| formula | symmetry | system | method | result | expt. |
|---|---|---|---|---|---|
| TaAgCs$_2$S$_4$ | Fddd | temperature: 300 K | r2SCAN+rVV10 | median group velocity of heat-carrying phonons along the direction of lowest thermal conductivity 0.88 km s⁻¹; κ-weighted median phonon lifetime for transport along the least conductive direction 8.4 ps | - |
| Ag2CdGeS4 | I-4 | - | PET-OMat-S (machine-learned potential) | ΔE$_f$ -0.36 eV per atom | - |
| 4H-silicon carbide | - | under biaxial strain of -2.4% in the (0001) plane | EDIP (force field) | volume 10.0 Å^3/atom | unstrained SiC (R3m): volume 10.33 Å³/atom (diffraction) |
| Mn3Co4Al | I4/mmm | - | r2SCAN | principal EFG component V$_{zz}$ at the Co site 0.80 ×10²¹ V/m²; Co quadrupolar asymmetry parameter η$_Q$ 0.97; modulus of the cobalt nuclear quadrupole coupling e²Qq/h 8.07 MHz; frequency of the uppermost Co NQR line 1.56 MHz; principal EFG component V$_{zz}$ at the Al site 0.01 ×10²¹ V/m² | - |
| AlEuNaH$_6$ | F-43m | - | r2SCAN | frequency of the uppermost H NQR line 0.027 MHz | - |
| W$_2$LuCsO$_8$ | P2/c | - | r2SCAN | E above hull 0.0 meV per atom; cohesive energy (E$_{coh}$) 6.38 eV per atom; density 7.45 g/cc; heat of formation with spin-orbit effects included -2.729 eV per atom | - |
| ordered Ta$_{1.5}$Nb$_{1.5}$Ir | Pmm2 | - | r2SCAN | DOS at E$_F$ with SOC 0.42 per eV per atom; cohesive energy including spin-orbit coupling 7.33 eV per atom | - |
| CrPSe2S2 | C2/m | at 600 K | r2SCAN+rVV10 | lattice component of thermal conductivity (κ$_l$) 3.6 W/mK; lattice thermal conductivity κ$_{pure}$ of isotopically pure material 3.6 W/mK; lattice thermal conductivity of a polycrystal with 100 nm grains 2.4 W/mK; phonon thermal diffusivity 2.0 mm²/s; volumetric heat capacity at constant volume 1.82 MJ/(m³ K); heat-capacity-weighted phonon–phonon linewidth in per cent of frequency 1.9 | - |
| PdK$_2$F$_3$Br | Amm2 | (010) slab, 9.9 Å thin film | GAM | surface ionization energy 5.09 eV | - |
| TlPd$_6$Mn | I4mm | - | r2SCAN | ΔE$_f$ -0.29 eV per atom | - |
| NiCoSi | Pnma | - | r2SCAN | magnon bandwidth W 187 meV | - |
| film of ScP on GaN(000-1) | - | - | r2SCAN | interface energy E$_{int}$ 0.84 J m-2 | - |
| InPt$_6$W | P4/mmm | - | r2SCAN | ħω_p (intraband, unscreened) 3.22 eV; lowest unscreened intraband plasma energy over electric-field directions 2.59 eV; solar absorptance α$_s$ (opaque) 39 %; daylight transmittance of a 10 nm film 10 %; spectral extent of optical hyperbolicity 0.00 eV; avg. Im ε$_{inter}$ for λ from 800 to 2500 nm 36 | - |
| PtAu | P4/mmm | - | r2SCAN | ΔE$_f$ 0.08 eV per atom | - |
| MoHf$_2$Se$_3$Te$_3$ | P3m1 | - | r2SCAN+rVV10 | density 7.596 g/cc; mean nearest-neighbor separation 2.717 angstrom; lattice parameter a 3.725 angstrom; c lattice constant 19.52 angstrom; average of the 6 shortest interatomic distances from the Mo site 2.684 angstrom | - |
| ordered Ba$_{1.5}$Sr$_{0.5}$NiBiO$_6$ | P-4m2 | - | PBEsol | ΔE$_f$ -1.73 eV per atom | - |